Simulation summary

crystal	space group	case	method	remark	result	experiment
AlB$_{2}$N$_{2}$P	P3m1	biaxially strained by +1.5% in the (0001) plane	PBE	-	strain-induced change in total energy 5.768 meV per atom; average in-plane normal stress (+ tensile, − compressive) 6.256 GPa	-
BSeBr	P2$_{1}$/c	-	r2SCAN+D4	-	ΔE$_{f}$ -0.31 eV per atom	-
Ge$_{2}$HS$_{4}$Cl	P1	-	r2SCAN+D4	-	exfoliation energy (E$_{exf}$) 12.5 meV Å⁻²	-
β-silicon carbide	-	uniaxially strained by -0.8% along [110]	optB88-vdW	-	CBM effective mass 0.30 m₀	unstrained SiC (zincblende, F-43m): electron mass 0.31 m_e
(1 0 0)-oriented ordered In$_{0.6}$Al$_{0.4}$As surface	Imm2	thickness t = 8.4 Å	PET-OMAD-S (machine-learned potential)	-	surface formation energy 0.60 J m-2	-
BaNb2O5	I-4m2	-	r2SCAN	-	minimum plasma frequency over polarization directions 1.11 eV; integrated solar absorptance A$_{sol}$ of an optically flat surface 50 %; LSPR quality factor −ε′/ε″ (λ = 633 nm) 0.04; reflectance (633 nm) 55 %; light transmittance τ$_{v}$ of a layer of thickness 10 nm under daylight illumination 83 %; polarization contrast in reflectance at 633 nm 24 points	-
Ca$_{2}$MgIn$_{3}$	P4/mmm	-	r2SCAN	-	photon-energy span of the hyperbolic band 0.00 eV; chroma √(a*² + b*²) 12; CIE 1976 lightness (L*) 83; CIELAB a* 9; b* 8; minimum plasma frequency over polarization directions 4.89 eV	-
Na4Mn3H2S6	Cm	-	r2SCAN	-	theoretical E$_{g}$ (direct) 2.38 eV	-
delta-Al$_{3}$Ni$_{2}$	P$\bar{3}$m1	6 GPa	r2SCAN	-	D(E) averaged from about 0.2 eV below to about 0.2 eV above E$_{F}$ 0.229 states/eV per atom; directionally averaged bare plasma frequency 5.484 eV; ab-plane unscreened plasma frequency 5.897 eV; intraband plasma energy for polarisation parallel to the c axis 4.546 eV; orientationally averaged ρλ figure of merit 13.91 10⁻¹⁶ Ω m²; product of resistivity and electron mean free path in the ab plane 11.99 10⁻¹⁶ Ω m²	-
CuAu-ordered GaAs$_{0.5}$Sb$_{0.5}$	P$\bar{4}$m2	uniaxially strained by -0.5% along [001]	PBEsol	-	strain-induced change in total energy 0.127 meV per atom; tension-positive uniaxial stress -0.333 GPa	-
CuAu-ordered Ga$_{0.5}$Al$_{0.5}$N	-	-	HSE06@PBE	-	theoretical band gap E$_{g}$ 4.18 eV	-
Tm$_{2}$OsIr$_{3}$B$_{4}$	C2	-	PBE	-	ΔE$_{f}$ -0.67 eV per atom	-
zinc-blende InP	F-43m	+0.8% uniaxial strain along [001]	Vashishta (force field)	-	strain-induced change in total energy 0.310 meV per atom; tension-positive uniaxial stress 0.495 GPa	-
ErMgF$_{5}$	Immm	-	r2SCAN	4f moments left out	magnetic moment per atom 0.00 Bohr magnetons per atom	-
ilmenite-type ZnSiO3	R-3	-	HSE06	-	average volume per atom 9.0 Å³ per atom	ZnSiO3 (C2/c): volume 11.05 Å³/atom (diffraction)
VW$_{3}$	Fm$\bar{3}$m	-	PBEsol	-	D(E) averaged from about 0.4 eV below to about 0.4 eV above E$_{F}$ 0.451 states/eV per atom; modulus of rigidity (Hill average) 128.5 GPa; Young's modulus (Voigt–Reuss–Hill average) 336.9 GPa; Γ-point frequency of the computational cell's topmost phonon branch 285.5 cm^-1; ΔE$_{mix}$ vs. Im$\bar{3}$m V and Im$\bar{3}$m W -85.68 meV per atom; VRH Poisson's ratio 0.310	-
BaCdO2	Pnma	-	r2SCAN	-	crystal density 6.91 g/cc; decomposition energy ΔE$_{d}$ (compound minus competing phases) -22 meV per atom; cohesive energy 4.25 eV per atom	-
NaCuC$_{2}$	P4/mmm	-	r2SCANh	-	average volume per atom 17.1 Å³ per atom	-
Na$_{2}$TiSb$_{2}$O$_{8}$	C2/m	-	r2SCAN+rVV10	-	ΔE$_{f}$ -2.08 eV per atom	-
NbRuNiAl	P4mm	-	PBE	doubtful: it includes the strain energy of another functional's geometry	ΔE$_{f}$ -0.41 eV per atom	-
Hf$_{2}$CP	R$\bar{3}$m	-	optB88-vdW	-	D(E) averaged from about 0.2 eV below to about 0.2 eV above E$_{F}$ 0.305 states/eV per atom; Fermi velocity averaged over the Fermi surface 6.784 10⁵ m/s	-
Ag$_{2}$HfTe$_{3}$	C2/m	-	r2SCAN+rVV10	-	ΔE$_{f}$ -0.51 eV per atom	-
calcium cyanamide	R$\bar{3}$m	-	PBE	-	theoretical band gap E$_{g}$ 3.64 eV	-
SrCa$_{2}$NSb	P4/mmm	-	PBE	doubtful: the cell and its end members may not have kept one structure	mixing energy relative to Ca$_{3}$NSb and Sr$_{3}$NSb in the Pm$\bar{3}$m structure 18.58 meV per atom	-